Computed values

Task: estimate the PET-OMAD-S (machine-learned potential) result for anatase HfO2 (No. 141).
Answer: elastic constant C44 6.13 GPa, Poisson's ratio (Hill average) 0.426, longitudinal speed of sound in a polycrystal 5.208 km/s, transverse speed of sound in a polycrystal 1.873 km/s and elastic Debye temperature 264.2 K
Experiment gives HfO2 (P21/c) a Debye temperature of 484 K (polycrystal, from elastic constants, from sonic-resonance elastic moduli). Experiment gives HfO2 (phase not stated) a Poisson's ratio of 0.2.

Q: What does GGA-PBE give for ordered Sc0.5Al0.5N (No. 160) (remark: doubtful)?
A: The hole mass (harmonic mean over directions) is 2.276 m_e.